We ran r2SCAN + SOC on holes in BaSrNF (R3m) (remark: The holes are so heavy that they may hop rather than move in bands, which the calculation assumes) and found that its S (300 K, doping 1e+18 cm⁻³) is 852 uV/K, its S (300 K, doping 1e+19 cm⁻³) is 653 uV/K, its S (300 K, doping 1e+20 cm⁻³) is 455 uV/K and its S (300 K, doping 1e+21 cm⁻³) is 257 uV/K.
We ran DFT-r2SCAN on orthorhombic Hf<sub>4</sub>PdZn (Cmmm) and found that its formation enthalpy is -0.36 eV/atom.
When Ca3Al2As4 (C2/c) (at 600 K) is calculated with DFT-r2SCAN, the heat-carrier mean free path (median) is 11 nm, the median velocity of the phonons responsible for heat conduction is 2.8 km s⁻¹ and the median phonon lifetime (heat-carrying modes) is 3.5 ps.
When SmPd2Al3 (P6/mmm) is calculated with rev-vdW-DF2, the formation enthalpy is -0.86 eV/atom.
When the Mössbauer signal from 119Sn nuclei in hexagonal CeAuSn (P6<sub>3</sub>mc) is calculated with DFT-r2SCAN, the isomer shift at Sn nuclei (CaSnO<sub>3</sub> or SnO<sub>2</sub> standard) is 1.85 mm/s, the quadrupolar splitting for Sn is -0.47 mm/s, the main component V<sub>zz</sub> of the EFG tensor at Sn is 5.72 ×10²¹ V/m² and the (V<sub>xx</sub> − V<sub>yy</sub>)/V<sub>zz</sub> at the Sn site is 0.00.
When hexagonal YCuP (P-6m2) is calculated with DFT-r2SCAN, the Y 4d PDOS at E<sub>F</sub> (states/eV/Y atom) is 0.95, the Cu 3d PDOS at E<sub>F</sub> (states/eV/Cu atom) is 0.11 and the P 3p PDOS at E<sub>F</sub> (states/eV/P atom) is 0.077.
We ran DFT-r2SCAN on monoclinic Ca<sub>3</sub>MoO<sub>6</sub> (C2/m) and found that its Mo–O nearest-neighbor distance is 1.92 Å and its Ca–O nearest-neighbor distance is 2.26 Å.
When orthorhombic SrMgIn<sub>4</sub> (Immm) is calculated with DFT-r2SCAN, the distance between nearest indium atoms is 2.94 Å, the Mg–In nearest-neighbor distance is 3.15 Å and the Sr–In nearest-neighbor distance is 3.43 Å.
When rhombohedral scandium monochloride (ScCl) (R-3m) is calculated with DFT-r2SCAN, the transport spin polarization (negative if minority spins dominate) is 42 %, the lowest Drude plasma frequency in any crystal direction is 0.44 eV, the largest plasma energy ħω_p along any direction is 1.47 eV, the ρ × λ is 61.4 10⁻¹⁶ Ω m², the ρ<sub>0λ</sub> along the optimal transport axis is 45.8 10⁻¹⁶ Ω m² and the resistivity × electron MFP, worst axis is 189.8 10⁻¹⁶ Ω m².
When monoclinic C<sub>5</sub>H<sub>5</sub>ClCuN<sub>3</sub>O<sub>2</sub> (P2<sub>1</sub>/c) is calculated with r2SCAN+rVV10 shifted to the HSE06 gap, the refractive index at 589 nm in a direction 26° from the a axis is 1.73, the refractive index at 589 nm at 24° to the c axis is 2.19 and the n (E ∥ b, λ = 589 nm) is 2.36.
When cubic C<sub>4</sub>H<sub>12</sub>Br<sub>4</sub>FeP (F-43m) (+2% equibiaxial strain in (001), other strain components zero) is calculated with DSH, the maximum local spin moment is 4.367 μ_B.
We ran r2SCAN+rVV10 on Sr4BiAsN (Cmcm) and found that its As quadrupolar coupling magnitude is 15.9 MHz, its highest pure quadrupole resonance frequency of arsenic is 8.03 MHz, its main component V<sub>zz</sub> of the EFG tensor at N is 0.40 ×10²¹ V/m², its (V<sub>xx</sub> − V<sub>yy</sub>)/V<sub>zz</sub> at the N site is 0.05, its N quadrupolar coupling magnitude is 0.198 MHz and its highest pure quadrupole resonance frequency of nitrogen is 0.151 MHz.
We ran DFT-r2SCAN on monoclinic La<sub>2</sub>CoGa (P2<sub>1</sub>/m) and found that its Drude plasma energy ħΩ_p is 2.11 eV, its rms band velocity at the Fermi level is 2.24 ×10⁵ m/s, its λ × ρ<sub>0</sub> is 26.9 ×10⁻¹⁶ Ω m², its ħω_p,min is 1.60 eV, its largest principal plasma frequency is 2.62 eV and its ρλ product along the best axis is 18.9 ×10⁻¹⁶ Ω m².
When monoclinic aluminum antimonate (AlSbO<sub>4</sub>) (P2<sub>1</sub>/c) is calculated with DFT-r2SCAN, the mean distance d<sub>avg</sub> of the 6 nearest atoms from the Al site is 1.927 Å.
We ran DFT-r2SCAN on a (010)-oriented surface of orthorhombic La<sub>4</sub>O<sub>4</sub>Se<sub>3</sub> (Amm2) (outermost layer Se (out of La<sub>4</sub>O<sub>4</sub>Se<sub>3</sub>), subsurface La<sub>4</sub>O<sub>4</sub>Se (out of La<sub>4</sub>O<sub>4</sub>Se<sub>3</sub>) and La<sub>4</sub>O<sub>4</sub>Se<sub>3</sub>, from the bulk band edges) and found that its E<sub>vac</sub> − E<sub>CBM</sub> is 3.23 eV.
We ran DFT-r2SCAN on Ti5N3H2 (R-3m) and found that its main component V<sub>zz</sub> of the EFG tensor at H is 0.18 ×10²¹ V/m², its (V<sub>xx</sub> − V<sub>yy</sub>)/V<sub>zz</sub> at the H site is 0.00, its H quadrupolar coupling magnitude is 0.012 MHz and its highest pure quadrupole resonance frequency of hydrogen is 0.009 MHz.
When monoclinic Ca<sub>2</sub>Ir<sub>3</sub>O<sub>8</sub> (C2/m) is calculated with r2SCAN shifted to the HSE06 gap, the n(589 nm) at 6° from the b axis is 2.42, the refractive index at 589 nm in a direction 13° from the a axis is 2.07 and the refractive index at 589 nm at 33° to the c axis is 2.35.
When hexagonal Pu<sub>5</sub>Pt<sub>3</sub> (P6<sub>3</sub>/mcm) is calculated with DFT-r2SCAN (remark: One compound that might be among its lowest competing phases, Pu31Pt20 (space group I4/mcm, with 102 atoms in its primitive cell), went uncalculated, so the energy above the hull may be too low), the convex hull distance ΔE<sub>hull</sub> is 6 meV per atom.
When tetragonal TiAuGa<sub>2</sub> (P4/mmm) is calculated with PBEsol+DMFT, the largest long-lived d-shell local moment in the paramagnetic state is 0.176 μ_B, the maximum instantaneous local moment of a d shell is 1.656 μ_B and the m*/m<sub>band</sub> is 1.158.
We ran r2SCAN+rVV10 on a-Hf<sub>0.62</sub>Si<sub>0.38</sub>O<sub>1.687</sub>N<sub>0.209</sub> (remark: a learned potential made the glass) and found that its κ<sub>min</sub> (Cahill-Pohl, 300 K) is 0.92 W/m·K, its κ<sub>min</sub> (Cahill-Pohl, high-T limit) is 1.0 W/m·K, its longitudinal sound velocity is 4.81 km s⁻¹ and its shear wave speed is 2.64 km s⁻¹.
We ran r2SCAN+rVV10 on PdF<sub>4</sub>(100) covered by SiO<sub>2</sub>(101) [I-42d] and found that its minimum interfacial distance is 1.56 Å.
When Zn3MnSe4 (I-42m) is calculated with DFT-r2SCAN, the net magnetic moment μ is 0.00 Bohr magnetons per atom.
When trigonal CdHgZnS<sub>3</sub> (P3m1) is calculated with DFT-r2SCAN, the bulk modulus B is 63 GPa.
When P63/mmc Ti2GaN(0001) on Pnma YScO3(100) is calculated with r2SCAN+rVV10, the minimum interfacial distance is 2.04 Å and the dipole-induced potential shift at the interface is 2.84 eV.
We ran DFT-r2SCAN on Ag3CuCl4 (I-42m) (remark: without LO-TO splitting) and found that its highest-frequency Γ mode without LO–TO splitting is 233 cm-1.
Experiment gives BiCu3S3 (P212121) a volume of 19.26 Å³/atom (diffraction). We ran SCAN on orthorhombic BiCu<sub>3</sub>S<sub>3</sub> (P2<sub>1</sub>2<sub>1</sub>2<sub>1</sub>) and found that its average volume per atom is 18.9 A^3/atom.
When CaAl2SiO6 (C2) is calculated with DFT-r2SCAN (remark: signs depend on the cell's orientation), the linear electrooptic coefficient r22 (ionic term) is 0.26 pm/V, the linear electrooptic coefficient r43 (ionic term) is -0.32 pm/V, the linear electrooptic coefficient r32 (ionic term) is -0.29 pm/V, the linear electrooptic coefficient r63 (ionic term) is -0.05 pm/V, the linear electrooptic coefficient r12 (ionic term) is -0.03 pm/V and the linear electrooptic coefficient r41 (ionic term) is -0.03 pm/V.
We ran r2SCAN+rVV10 on CaGeS2 (P21/m) and found that its electron effective mass m* is 0.63 m_e.
When hexagonal Ta<sub>8</sub>RuAlC<sub>6</sub> (P-6m2) is calculated with revTPSS, the formation enthalpy is -0.64 eV/atom.
When Sr6RhAg (P-31c) is calculated with DFT-r2SCAN, the formation enthalpy is -0.17 eV/atom.
When Si(111) with a WSi<sub>2</sub> overlayer, with interfacial Sr is calculated with r2SCAN with HSE06 band edges (remark: this method failed its lab check), the E<sub>c</sub> − E<sub>F</sub> at the interface is 0.38 eV and the E<sub>F</sub> − E<sub>v</sub> at the interface is 0.74 eV.
We ran DFT-r2SCAN on CsRbNa2Zr2O6 (Amm2) and found that its average electronic part of the relative permittivity is 3.104 and its direction-averaged n(0) is 1.762.